{"compound": "Al2BPAs2 (11-20) surface", "space_group": "P3m1", "system": "9.4 Å film", "method": "vdW-DF", "surface electron affinity [eV]": 4.24}
{"compound": "BaYHfN3", "space_group": "C2/c", "method": "HSEsol", "static dielectric constant": 29.4}
{"compound": "Na2AgPdO4", "space_group": "P2/m", "method": "DFT (r2SCAN)", "formation energy [eV/atom]": -0.94}
{"compound": "Ta3B4", "space_group": "Immm", "system": "Re substituting for Ta (7-fold site), 1 in 15", "method": "DFT (r2SCAN)", "density of states within about 0.4 eV of the Fermi level [states/eV per atom]": 0.285}
{"compound": "Sc6Ti6Ta4C15", "space_group": "Im-3m", "method": "DFT (r2SCAN)", "shear modulus [GPa]": 175, "Young's modulus [GPa]": 419}
{"compound": "Zn3NCl2I", "space_group": "Pm", "method": "vdW-DF3-opt2", "volume [Å³/atom]": 21.4}
{"compound": "SrMgCo(PO4)2", "space_group": "P-1", "method": "r2SCAN+U", "largest spin moment within a sphere [μB]": 2.57}
{"compound": "YAgTe2", "space_group": "P-421m", "system": "(101) surface, ending in Te over AgTe, from the bulk band edges", "method": "hybrid DFT (HSE06)", "surface ionization energy [eV]": 5.43}
{"compound": "Fe5CoRh2", "space_group": "P4/mmm", "method": "DFT-PBEsol", "formation energy [eV/atom]": 0.02}
{"compound": "K3NaCr2O8", "space_group": "C2/c", "method": "DFT (r2SCAN)", "vibrational free energy (50 K) [meV/atom]": 63, "vibrational free energy (100 K) [meV/atom]": 60, "vibrational free energy (200 K) [meV/atom]": 45, "vibrational free energy (298 K) [meV/atom]": 21, "vibrational free energy (600 K) [meV/atom]": -87, "vibrational free energy (1000 K) [meV/atom]": -284}
{"compound": "KAlSi3O8", "space_group": "P-1", "method": "DFT (r2SCAN)", "elastic constant (C24) [GPa]": -26.3, "elastic constant (C25) [GPa]": -1.5, "elastic constant (C26) [GPa]": -13.5, "elastic constant (C34) [GPa]": -22.2, "elastic constant (C35) [GPa]": -6.8, "elastic constant (C36) [GPa]": 5.4}
{"compound": "CeCo2P2", "space_group": "I4/mmm", "method": "DFT (r2SCAN)", "absorption of a small sphere in water (400 to 700 nm) [μm²/μm³]": 15, "absorption of a small sphere in water (700 to 1350 nm) [μm²/μm³]": 3.6}
{"compound": "β-NaFeO2-type MgSiN2", "system": "+0.8% biaxial strain in the (001) plane", "method": "MS0", "volume [Å³/atom]": 10.7}
{"compound": "Hg2CuTi-type Ti2MnAl", "system": "double counting: fixed, bands: pbesol, kelvin: 600", "method": "PBEsol+DMFT at 600 K with a fixed double counting", "magnetic ions' share of the states at the poorer edge of the gap by DMFT, taken as 0 if there is no gap or a wide band sets it [%]": 0.00}
{"compound": "LiBaSb", "space_group": "P63/mmc", "measured": "volume = 31.22 Å³/atom (293 K, diffraction)", "method": "r2SCAN+rVV10", "volume [Å³/atom]": 31.6}
{"compound": "Mg4PdAgAu2", "space_group": "R-3m", "method": "DFT (r2SCAN)", "wavelength (dip in reflectance) [nm]": 580, "reflectance (dip in reflectance) [%]": 71}
{"compound": "SrCa3O4", "space_group": "Pm-3m", "system": "self-trapped electron", "method": "DFT (r2SCAN)", "remark": "no self-trapped carrier was found", "trapping energy [eV]": 0.00}
{"compound": "Y4RuCu", "space_group": "C2/c", "method": "DFT (r2SCAN)", "quadrupole coupling size (Cu) [MHz]": 17.0, "highest NQR line (Cu) [MHz]": 8.94}
{"compound": "P63/mmc Hf3Al3C5(0001) on C2/c Ta2O5(100)", "method": "r2SCAN+rVV10", "shortest distance across [Å]": 1.81, "interface dipole [eV]": -0.54}
{"compound": "SrCaTe2", "space_group": "R-3m", "system": "at 300 K", "method": "r2SCAN+rVV10", "median free path (heat carriers) [nm]": 31, "median speed (heat carriers) [km/s]": 1.8, "median lifetime (heat carriers) [ps]": 16}
{"compound": "VPO4", "space_group": "Pnma", "method": "hybrid DFT (HSE06)", "computed band gap [eV]": 3.08}
{"compound": "Ba3Ga2Ge2", "space_group": "C2/m", "method": "DFT (r2SCAN)", "unscreened plasma energy of free electrons [eV]": 2.06, "least unscreened plasma energy over polarisations [eV]": 1.48, "lowest plasmon [eV]": 10.47, "sunlight absorbed by an opaque piece [%]": 57, "daylight through a 10 nm film [%]": 32, "width of hyperbolic range [eV]": 0.00}
{"compound": "Cs2KAs", "space_group": "P63/mmc", "method": "r2SCAN+rVV10", "hole mass (in the ab plane) [m_e]": 2.2, "hole mass (along c) [m_e]": 1.8}
{"compound": "Cs2Th(PO4)2", "space_group": "I41/amd", "method": "DFT (r2SCAN)", "mean electron effective mass [m_e]": 0.63}